Simulation summary

Calculations on UCu2Si2 (I4/mmm) with HSE12 yield a magnetic moment of 0.01 μB/atom. As measured, it has a saturation moment per atom of 0.31 μB (single crystal, 4.2 K, magnetisation).
With DFT-r2SCAN, we obtain for IrGdSi₃ (I4mm, tetragonal) a magnetic moment of 0.00 μB/atom.
Calculations on TaLaSr₂O₆ (P1̄, triclinic) with DFT-r2SCAN yield a magnetic moment of 0.00 μB/atom.
Calculations on TlCoInF6 (C2/m) with r2SCAN+U yield a magnetic moment of 0.00 μB/atom.
Calculations on spinel Mn₃ZnLi₂O₈ with r2SCAN+U yield a magnetic moment of 0.64 μB/atom. Measurements on LiZn0.5Mn1.5O4 (alloy, spinel) find a saturation moment per atom of 0.606 μB (4.2 K).
With DFT-r2SCAN, we obtain for IrMnS₃ (R3̄, rhombohedral) a magnetic moment of 0.80 μB/atom.
With r2SCAN+rVV10, we obtain for GaPd₂Ba₂ (R3̄m, rhombohedral) a magnetic moment of 0.15 μB/atom.
Calculations on fluorite EuF₂ with DFT-r2SCAN yield a magnetic moment of 2.33 μB/atom.
With r2SCAN+U, we obtain for BaFe(PO4)2 (C2/m) (remark: the magnetic order is undecided) a magnetic moment of 0.33 μB/atom.
Calculations on Al₄FeY (P2₁/m, monoclinic) with DFT-r2SCAN yield a magnetic moment of 0.00 μB/atom.
With DFT-r2SCAN, we obtain for BaCu2(AsO4)2 (P-1) a magnetic moment of 0.00 μB/atom.
With DFT-r2SCAN, we obtain for TiMo2In (Fm-3m) a magnetic moment of 0.56 μB/atom.